Task: give the experimental result for NbN (ε, hexagonal, P63/mmc, 8 atoms per cell).
Answer: conventional cell volume 85.47 Å³

Q: What conventional cell volume has been measured for Dy2S2O (P21/c, 20 atoms per cell, diffraction)?
A: 385.8 Å³.

Q: What conventional cell volume has been measured for RbTiBr3 (P63/mmc, Z = 2, experimental cell quoted from ICSD 154257)?
A: 309.9 Å³.

Task: give the experimental result for FeH4C6N6 (P21/c, 34 atoms per cell, diffraction).
Answer: conventional cell volume 465.4 Å³